DFT results

* Hf3Pd4Si4 (Immm): r2SCAN mean atomic volume 15.9 Å³ per atom
* Li2Mn2(SO4)3 (Pbcn, No. 60): r2SCAN+U mean atomic volume 12.8 Å³ per atom
* BaBe2(PO4)2 (P-3m1, No. 164): r2SCAN mean atomic volume 12.7 Å³ per atom
* Ba4Ga (I4/m, No. 87): PET-OMAD-S (machine-learned potential) mean atomic volume 46.6 Å³ per atom
* Cr2ZrTaO8 (Cmmm, No. 65): r2SCAN mean atomic volume 11.0 Å³ per atom
* Ti2InN (P6_3/mmc, No. 194): r2SCAN mean atomic volume 14.4 Å³ per atom
* La2YAlN (P4/mmm, No. 123): vdW-DF-cx mean atomic volume 24.6 Å³ per atom
* Ga8SbAs7 (F-43m, No. 216): r2SCAN mean atomic volume 23.5 Å³ per atom
* Pd2Mn3Ni2 (Fmm2, No. 42): PBEsol (remark: doubtful) mean atomic volume 12.3 Å³ per atom
* SrScIO6 (P312): r2SCAN mean atomic volume 14.5 Å³ per atom
* Au2HgGeTe4 (I-42m): PBEsol mean atomic volume 31.0 Å³ per atom
* Fe5Ni6Rh (Cmmm): r2SCAN mean atomic volume 11.4 Å³ per atom
* GeSb2Te4 (R-3m), +3% biaxial strain in the (0001) plane: PBEsol mean atomic volume 29.2 Å³ per atom
* MnCo3Ga4 (P4/mmm), +3% uniaxial strain along [001]: r2SCAN mean atomic volume 12.2 Å³ per atom
* Ba6AsP2 (C2/m, No. 12): r2SCAN+rVV10 mean atomic volume 49.2 Å³ per atom
* NaCl-type magnesium selenide, -1.5% strain applied along the [111] axis: PET-MAD-S 1.6 (machine-learned potential) mean atomic volume 20.3 Å³ per atom
* Ti20Al3Si9 (Pm, No. 6): r2SCAN mean atomic volume 15.7 Å³ per atom
* Ba2ScFeO6 (Fm-3m, No. 225): PBEsol mean atomic volume 12.5 Å³ per atom
* RbZnVF6 (Imma): r2SCAN+U mean atomic volume 15.4 Å³ per atom
* CuPdNi2Ge2 (P4mm, No. 99): HSE06 mean atomic volume 13.4 Å³ per atom
* WMo2S2Se2Te2 (P3m1, No. 156), P3m1 ordered phase, 4% dissimilar pairs: r2SCAN+rVV10 mean atomic volume 21.9 Å³ per atom
* La4Y2O9 (C2/m): r2SCAN mean atomic volume 15.9 Å³ per atom
* CaAgZn2 (Cmcm, No. 63): r2SCAN mean atomic volume 19.7 Å³ per atom
* Z-phase TaCrN: LDA mean atomic volume 10.7 Å³ per atom
* Bi2SbAs (R3m): r2SCAN+rVV10 mean atomic volume 30.5 Å³ per atom
* Sr4GeS5 (I4), at 2 GPa: LDA mean atomic volume 24.0 Å³ per atom
* Mn6GaSn (P4/mmm, No. 123): SOGGA (remark: not the ground state; doubtful: the cells may be in different spin or electronic states, so their differences needn't come from the stated change) mean atomic volume 12.6 Å³ per atom
* C4H7BrClNS2 (Cc), at 2 GPa: rVV10 mean atomic volume 11.7 Å³ per atom
* C16H10N4O5 (C2/c, No. 15): r2SCAN+rVV10 mean atomic volume 9.1 Å³ per atom
* C4H4N6S2 (C2/c, No. 15), under 2 GPa pressure: r2SCAN+D3(BJ) mean atomic volume 10.3 Å³ per atom; vs measured: C4H4N6S2 (C2/c) at ambient pressure: volume = 11.82 Å³/atom (293 K, diffraction)
* LuBiK2F8 (P4/mmm, No. 123): SevenNet-0 (machine-learned potential) mean atomic volume 15.8 Å³ per atom
* MgIn2Ga2 (P4/mbm, No. 127): r2SCAN mean atomic volume 22.0 Å³ per atom